| compound | symmetry | case | theory | remark | theoretical energy band gap [eV] | experiment |
|---|---|---|---|---|---|---|
| pyrite-type manganese diselenide | Pa-3 | r2SCAN-optimized structure | G0W0 from r²SCAN with spin-orbit coupling | - | 1.40 | - |
| trigonal Bi2K2RbCs3 | P3m1 | - | HSE06 | - | 0.46 | - |
| hexagonal OsCa3N3 | P63/m | - | HSE06 | - | 0.00 | - |
| monoclinic Ba2MnO6H6 | P21/c | - | r²SCAN+U | - | 3.00 | - |
| L12 ScAl3 | Pm-3m | - | r²SCAN+rVV10 | - | 0.00 | - |
| monoclinic RuNaRbO3 | C2/c | - | HSE06 | - | 2.27 | - |
| Sr2PdAuAl4 | Amm2 | - | r2SCAN | - | 0.00 | - |
| SrCaGe | F-43m | (110) surface, 13.0 Å film | PBEsol+D3(BJ) | doubtful: the gap is so narrow that the bands may be crossed or inverted | 0.12 | - |
| rhombohedral RbSbSeTe | R3m | - | LDA | - | 0.70 | - |
| trigonal SnZnSe2 | P3m1 | - | r²SCAN+rVV10 | - | 0.00 | - |
| orthorhombic Ir5Mo3 | Amm2 | - | r2SCAN | - | 0.00 | - |
| hexagonal Mo4Mg3N8 | P63/mmc | - | r2SCAN | - | 0.00 | - |
| orthorhombic M-type lanthanum hexaferrite | - | - | HSE06 | - | 0.48 | - |
| Mg2NiSn | P63/mmc | - | r2SCAN | - | 0.00 | - |
| orthorhombic Mo2WTa2O14 | Pmn21 | - | HSE06 | - | 2.84 | - |
| orthorhombic GaAl2PBi2 | Imm2 | - | PBEsol | - | 0.00 | - |
| orthorhombic R-13 | Cmc21 | under 4 GPa | LDA | - | 6.46 | - |
| rhombohedral YGe2Si6O | R-3m | - | HSE06 | - | 1.00 | - |
| orthorhombic Co2CaSiSb | Fmm2 | - | HSE06 | - | 0.00 | - |
| trigonal InLaGe | P3m1 | - | HSE06 | - | 0.00 | - |
| tetragonal Sn2PbSrO6 | I-42m | - | HSE06 | - | 2.97 | - |
| trigonal Y2AsSb | P3m1 | under 6 GPa | r2SCAN | - | 0.00 | - |
| cubic BiNaRbKF6 | F-43m | - | PBEsol | - | 4.77 | - |
| rhombohedral SnCd3Cl8 | R-3m | - | HSE06 | - | 3.34 | - |
| triclinic Pr2(C2O4)(HPO3)2·4H2O | P-1 | - | r2SCAN | 4f levels left out | 4.28 | - |
| tetragonal HfMg4Y5 | P4/mmm | - | r2SCAN | - | 0.00 | - |
| tetragonal SnMnSr2O6 | P4/mmm | - | r²SCAN+U | - | 0.62 | - |
| monoclinic silver antimony sulfide | P2/c | - | HSE06 | - | 1.36 | AgSbS2 (miargyrite, monoclinic, Cc): band gap = 1.72 eV (powder, diffuse reflectance spectroscopy) |
| titania-II | - | - | GW (G0W0 from r²SCAN) | - | 4.21 | TiO2 (Pbcn): optical gap = 3.18 eV (nanostructure, roughly, taken as an indirect gap, at an unstated temperature, by EELS and diffuse reflectance, on a nanocrystalline powder) |
| cubic ZnAgIrMg | F-43m | - | r2SCAN | - | 0.00 | - |
| tetragonal Al3In2P5 | I-4m2 | under 2 GPa | PBEsol | - | 1.21 | - |
| monoclinic indium sesquioxide | C2/m | - | N12 | - | 0.73 | In2O3 (Ia-3): optical gap = 3.7 eV |